Calculated properties

crystal	space group	system	functional	result	lab value
Mo-Ru-Al compound MoRu6Al5	Immm	-	r2SCAN	ħω_p 3.69 eV; square root of the mean-square Fermi velocity 4.36 ×10⁵ m/s; product of electrical resistivity ρ and carrier mean free path λ 17.4 ×10⁻¹⁶ Ω m²; smallest intraband plasma frequency 2.77 eV; highest plasma frequency ωp in any direction 4.18 eV; ρλ product along the best axis 13.8 ×10⁻¹⁶ Ω m²	-
Cu-Ag-Au compound CuAg2Au6	C2/m	-	r2SCAN	Cu 3d PDOS at EF (states/eV/Cu atom) 0.10; Ag 4d PDOS at EF (states/eV/Ag atom) 0.047; Au 5d PDOS at EF (states/eV/Au atom) 0.074	-
C8H16N2O8S2	P-1	under uniaxial strain of -1.5% in the [001] direction	HSE06+D3	cell parameter a 5.263 Å; b lattice parameter 6.559 Å; c-axis lattice parameter 10.27 Å; theoretical density 1.703 g/cc; average distance from each atom to its closest neighbor 1.142 Å; smallest first-neighbour distance of sulfur 1.338 Å	C8H16N2O8S2 (P-1): a = 5.275, b = 6.651, c = 10.44 Å (single crystal, 295 K, single-crystal X-ray diffraction, on the paper's own axes)
CsRbIn2Cl8 (cesium rubidium indium chloride)	I-4	-	r²SCAN+rVV10	hull distance 52 meV/atom; cohesive energy 3.21 eV per atom; theoretical density 3.08 g/cc	-
Y-Al-Sn compound YAlSn2	P4/mmm	-	r2SCAN	Vzz(Y) 0.09 ×10²¹ V/m²; EFG asymmetry parameter η at the Y site 0.00; Vzz(Al) 1.79 ×10²¹ V/m²; EFG asymmetry parameter η at the Al site 0.00; Al quadrupolar coupling constant CQ (absolute value) 6.35 MHz; highest zero-field quadrupole resonance frequency of the Al nuclei 1.90 MHz	-
Pb3Bi(PO4)3	Cc	-	MS2	enthalpy of formation -1.92 eV per atom	-
ordered Ba0.5Sr0.5Cu2	P6/mmm	-	HSE12	electronic DOS in a window of about ±0.2 eV centered on the Fermi energy 0.301 states/eV per atom	-
LaBiFe2O6 (lanthanum bismuth iron oxide)	R3	-	r²SCAN+U, for one domain at 0 K	magnitude of the longitudinal piezoelectric coefficient d33 along c 17.7 pC/N	-
RaZnAsF	P4/nmm	T/K = 300	r2SCAN	third-order force as a percentage of the second-order force for classical thermal displacements 23; percentage contribution of four-phonon processes to the scattering of heat-carrying phonons 8; percentage of κ_lat carried by phonon coherences 3	-
KPuO(AsO4)	C2/c	-	r²SCAN+U	4s orbital population per As atom (occupied states) 0.5; VBM-referenced center of mass of the occupied As 4s partial DOS -9.18 eV; 4p orbital population per As atom (occupied states) 1.2; VBM-referenced center of mass of the occupied As 4p partial DOS -5.68 eV; 2p orbital population per O atom (occupied states) 4.8; VBM-referenced center of mass of the occupied O 2p partial DOS -3.19 eV	-
Sm-Ga compound SmGa2	P6/mmm	-	r2SCAN	average Bader volume of Sm 20.4 Å^3; average Bader volume of Ga 22.4 Å^3	-
Tl2SnCl2F2	I4/mmm	-	r²SCAN+rVV10 shifted to the HSE06 gap	computed onset energy in excess of the band gap Eg 0.33 eV; photon energy at which the direct absorption coefficient reaches 10 μm⁻¹ 2.83 eV; α at 589 nm (direct transitions only) 0.00 per μm; η_max of an ideal 0.5 μm thick solar cell (direct transitions only) 7.9 %	-